DFT results

r²SCAN+rVV10 gives the (20-1) surface of Ta2Te3 (C2/m) (ending in Te over Te and Te) a surface energy of 0.18 J/m2. HSE06 predicts that Cr₂NbW₂ (Cm) has a calculated band gap of 0.00 eV. r²SCAN+rVV10 gives a cubic CdSe(100)/cubic AlSb(100) heterostructure, lattice match 2 a valence offset (film less substrate) of -0.77 eV. r²SCAN+D3(BJ) gives a freestanding sheet of CdI2-type CaI₂ (P3̄m1) (2L) a surface electron affinity of 2.74 eV. HSE06 gives In₂Te₄Zn (P2/m) a calculated band gap of 1.08 eV. As measured, In2Te4Zn (I-4) has a band gap of 1.4 eV (roughly, a direct gap, at an unstated temperature, by optical absorption). r2SCAN gives AlCu₃Ga₄La₂ (P4̄m2) a states at the Fermi level per eV per atom of its element (La 5d) of 0.74, a states at the Fermi level per eV per atom of its element (La 4f) of 0.074, a states at the Fermi level per eV per atom of its element (Cu 3d) of 0.12, a states at the Fermi level per eV per atom of its element (Ga 4s) of 0.030, a states at the Fermi level per eV per atom of its element (Ga 4p) of 0.35 and a states at the Fermi level per eV per atom of its element (Al 3p) of 0.16. r2SCAN predicts that RhSrZn₃ (P4/nmm) has a states at the Fermi level of 0.44 per eV per atom. r2SCAN gives CuGeP₃Si (Cm) (absolute temperature 600 K) a lattice thermal conductivity (a) of 12 W/(m K), a lattice thermal conductivity (b) of 15 W/(m K) and a lattice thermal conductivity (c) of 10 W/(m K).